Computed values

Crystal & Space group & System & Theory & Remark & Result & experiment \\
\hline
N$_3$Ti$_2$Zr & No. 139 & -1.5% axial strain in the [110] direction & PBEsol+DMFT & - & electronic specific-heat coefficient γ 6.474 mJ/(mol K²) & - \\
LiSc3Pd4 & Im-3m & - & PET-OMAD-S (machine-learned potential) & - & linear CTE α$_{avg}$ (300 K) 15.53 10⁻⁶/K; thermodynamic Grüneisen parameter γ$_{th}$ at room temperature 2.015; C$_p$ at room temperature 192.72 J/(mol K); S(298.15 K) 292.48 J/(mol K) & - \\
Hf–Ta–O glass (25.8 at.% Hf, 6.5 at.% Ta and 67.7 at.% O) & - & - & r2SCAN+rVV10 & a learned potential made the glass & vibrational entropy at 300 K 2.45 k_B per atom; ZPVE 68.4 meV/atom & - \\
Ag$_2$Cl$_8$NaTc & No. 10 & - & r2SCAN+rVV10 & - & energy above hull (E$_{hull}$) 29 meV/atom; energy of cohesion 3.10 eV/atom; DOS at the Fermi level 0.21 per eV per atom; Sommerfeld constant without mass enhancement 5.8 mJ/(mol K²); crystal density 3.65 g/cm³ & - \\
SiY$_2$ & No. 12 & - & r2SCAN & - & energy above hull (E$_{hull}$) 100 meV/atom; energy of cohesion 4.90 eV/atom; DOS at the Fermi level 0.32 per eV per atom; Sommerfeld constant without mass enhancement 2.25 mJ/(mol K²); crystal density 4.42 g/cm³ & - \\
Pt$_8$TaZn$_2$ & No. 12 & - & r2SCAN & - & energy above hull (E$_{hull}$) 89 meV/atom; energy of cohesion 5.62 eV/atom; DOS at the Fermi level 0.70 per eV per atom; Sommerfeld constant without mass enhancement 18.1 mJ/(mol K²); crystal density 18.68 g/cm³; DFT+SOC formation energy -0.483 eV/atom & - \\
Fe$_5$Ir & No. 65 & - & r2SCAN & - & energy above hull (E$_{hull}$) 7 meV/atom; energy of cohesion 5.19 eV/atom; DOS at the Fermi level 0.55 per eV per atom; Sommerfeld constant without mass enhancement 7.74 mJ/(mol K²); crystal density 10.53 g/cm³; DFT+SOC formation energy -0.113 eV/atom & - \\
Al$_5$Co$_2$Ni$_2$Pt & No. 123 & - & PBEsol+DMFT & - & electronic specific-heat coefficient γ 11.70 mJ/(mol K²) & - \\
ordered In$_{0.2}$Ga$_{0.2}$Al$_{0.6}$Sb & No. 44 & - & PET-OMAD-S (machine-learned potential) & - & lowest zone-center optical phonon frequency (negative if imaginary) 39.83 cm⁻¹; linear CTE α$_{avg}$ (300 K) 1.150 10⁻⁶/K; thermodynamic Grüneisen parameter γ$_{th}$ at room temperature 0.129; C$_p$ at room temperature 46.54 J/(mol K); S(298.15 K) 74.54 J/(mol K) & - \\
Bi$_2$Ir$_2$NbSc & No. 31 & - & r2SCAN & - & S$_{vib}$(50 K) 24.6 J/(mol K); S$_{vib}$(100 K) 78.0 J/(mol K); S$_{vib}$(200 K) 162.0 J/(mol K); S$_{vib}$(298 K) 217.8 J/(mol K); S$_{vib}$(600 K) 319.8 J/(mol K); S$_{vib}$(1000 K) 395.4 J/(mol K) & - \\
ordered Mg$_{0.5}$Hg$_{0.5}$Se & No. 1 & - & r2SCAN+rVV10 & - & constant-volume heat capacity at 50 K 21.2 J/(mol K); constant-volume heat capacity at 100 K 34.8 J/(mol K); constant-volume heat capacity at 200 K 44.6 J/(mol K); constant-volume heat capacity at 298 K 47.4 J/(mol K); constant-volume heat capacity at 600 K 49.2 J/(mol K); constant-volume heat capacity at 1000 K 49.6 J/(mol K) & - \\
cubic H$_6$K$_2$Si & - & - & PET-OMAD-S (machine-learned potential) & doubtful & linear CTE α$_{avg}$ (300 K) 45.65 10⁻⁶/K; thermodynamic Grüneisen parameter γ$_{th}$ at room temperature 1.655; C$_p$ at room temperature 114.21 J/(mol K); S(298.15 K) 129.60 J/(mol K) & - \\
Ba$_2$Si & No. 225 & - & r2SCAN & - & S$_{vib}$(50 K) 30.9 J/(mol K); S$_{vib}$(100 K) 67.5 J/(mol K); S$_{vib}$(200 K) 114.0 J/(mol K); S$_{vib}$(298 K) 142.8 J/(mol K); S$_{vib}$(600 K) 194.4 J/(mol K); S$_{vib}$(1000 K) 232.5 J/(mol K) & - \\
ScMo2C2H & Imm2 & - & a learned potential, harmonic, on a structure that the potential relaxed and DFT didn't & - & upper-to-lower edge frequency ratio of the lowest phonon band gap (machine-learning potential, 1 if no gap) 1.52; zero-point energy from a machine-learned potential 87.7 meV/atom; S$_{vib}$ (298 K, MLIP) 91.8 J/(mol K) & - \\
Hf–Lu–Si–O–N glass (20.3 at.% Hf, 15.8 at.% Lu, 4.5 at.% Si, 31.5 at.% O and 27.9 at.% N) & - & - & r2SCAN+rVV10 & a learned potential made the glass & vibrational entropy at 300 K 2.57 k_B per atom; ZPVE 68.1 meV/atom & - \\
HfTi2AlB & P4/mmm & on the lattice of HfTi2InB & PBEsol+DMFT & - & electronic specific-heat coefficient γ 8.355 mJ/(mol K²) & - \\
TaReSi & Ima2 & - & r2SCAN & - & energy above hull (E$_{hull}$) 0.0 meV/atom; energy of cohesion 7.27 eV/atom; DOS at the Fermi level 0.27 per eV per atom; Sommerfeld constant without mass enhancement 1.89 mJ/(mol K²); crystal density 14.71 g/cm³; DFT+SOC formation energy -0.533 eV/atom & Sommerfeld coefficient 5.37 mJ/(mol K²) (below 15 K, from the heat capacity, on a polycrystal) \\
Zn-substituted Ag$_3$Sb (2 of 6 Sb sites) & - & - & r2SCAN & - & ΔV/V on formation from the elements -5.00 %; heat of formation (ΔH$_{form}$) 0.0274 eV/atom; reaction energy for formation from competing phases 0.0393 eV/atom & - \\
ordered Ti$_{0.5}$Zr$_{0.5}$Se$_{1.75}$Te$_{0.25}$ & No. 6 & - & PBEsol+DMFT & - & electronic specific-heat coefficient γ 0.894 mJ/(mol K²) & - \\
Al$_6$FeZn$_2$ & No. 189 & - & PBEsol+DMFT & - & electronic specific-heat coefficient γ 11.799 mJ/(mol K²) & - \\
Au$_4$Sc$_5$Zn & No. 123 & - & r2SCAN & - & energy above hull (E$_{hull}$) 6 meV/atom; energy of cohesion 4.30 eV/atom; DOS at the Fermi level 0.60 per eV per atom; Sommerfeld constant without mass enhancement 14.1 mJ/(mol K²); crystal density 9.33 g/cm³; DFT+SOC formation energy -0.797 eV/atom & - \\
Cu$_3$MgTi$_2$ & No. 123 & - & PBEsol+DMFT & - & electronic specific-heat coefficient γ 32.400 mJ/(mol K²) & - \\
O$_4$Pd$_2$Rh & No. 12 & - & r2SCAN & - & energy above hull (E$_{hull}$) 109 meV/atom; energy of cohesion 4.21 eV/atom; DOS at the Fermi level 0.23 per eV per atom; Sommerfeld constant without mass enhancement 3.85 mJ/(mol K²); crystal density 8.10 g/cm³ & - \\
amorphous Zr50Cu50 & - & - & r2SCAN & a learned potential made the glass & vibrational entropy at 300 K 4.47 k_B per atom; ZPVE 26.8 meV/atom & - \\
IOPr & No. 129 & - & r2SCAN+rVV10 & - & constant-volume heat capacity at 50 K 26.7 J/(mol K); constant-volume heat capacity at 100 K 43.8 J/(mol K); constant-volume heat capacity at 200 K 60.0 J/(mol K); constant-volume heat capacity at 298 K 66.6 J/(mol K); constant-volume heat capacity at 600 K 72.6 J/(mol K); constant-volume heat capacity at 1000 K 74.1 J/(mol K) & - \\
Pt$_4$Sc$_3$Zn & No. 123 & - & r2SCAN & - & energy above hull (E$_{hull}$) 27 meV/atom; energy of cohesion 5.69 eV/atom; DOS at the Fermi level 0.40 per eV per atom; Sommerfeld constant without mass enhancement 7.52 mJ/(mol K²); crystal density 12.14 g/cm³; DFT+SOC formation energy -1.131 eV/atom & - \\
stannite Cu2CdSnSe4 & I-42m & - & PET-OMAD-S (machine-learned potential) & - & lowest zone-center optical phonon frequency (negative if imaginary) 46.53 cm⁻¹; linear CTE α$_{avg}$ (300 K) 6.339 10⁻⁶/K; thermodynamic Grüneisen parameter γ$_{th}$ at room temperature 0.687; C$_p$ at room temperature 192.24 J/(mol K); S(298.15 K) 324.96 J/(mol K) & - \\
half-Heusler CoNbSn & - & - & r2SCAN & - & constant-volume heat capacity at 50 K 14.1 J/(mol K); constant-volume heat capacity at 100 K 40.8 J/(mol K); constant-volume heat capacity at 200 K 63.0 J/(mol K); constant-volume heat capacity at 298 K 69.0 J/(mol K); constant-volume heat capacity at 600 K 73.2 J/(mol K); constant-volume heat capacity at 1000 K 74.4 J/(mol K) & - \\
InSn4Bi & C2/m & - & r2SCAN & - & energy above hull (E$_{hull}$) 219 meV/atom; energy of cohesion 2.76 eV/atom; DOS at the Fermi level 0.48 per eV per atom; Sommerfeld constant without mass enhancement 6.84 mJ/(mol K²); crystal density 7.79 g/cm³; DFT+SOC formation energy 0.194 eV/atom & - \\
Co$_6$Ru & No. 12 & (100) plane strained biaxially by -0.5% & PBEsol+DMFT & - & electronic specific-heat coefficient γ 59.241 mJ/(mol K²) & - \\
CPV$_3$ & No. 63 & - & r2SCAN & - & energy above hull (E$_{hull}$) 11 meV/atom; energy of cohesion 5.80 eV/atom; DOS at the Fermi level 0.69 per eV per atom; Sommerfeld constant without mass enhancement 8.10 mJ/(mol K²); crystal density 5.81 g/cm³ & - \\
CuIrLaZn & No. 160 & - & r2SCAN & - & energy above hull (E$_{hull}$) 73 meV/atom; energy of cohesion 4.55 eV/atom; DOS at the Fermi level 0.53 per eV per atom; Sommerfeld constant without mass enhancement 5.00 mJ/(mol K²); crystal density 9.62 g/cm³; DFT+SOC formation energy -0.429 eV/atom & - \\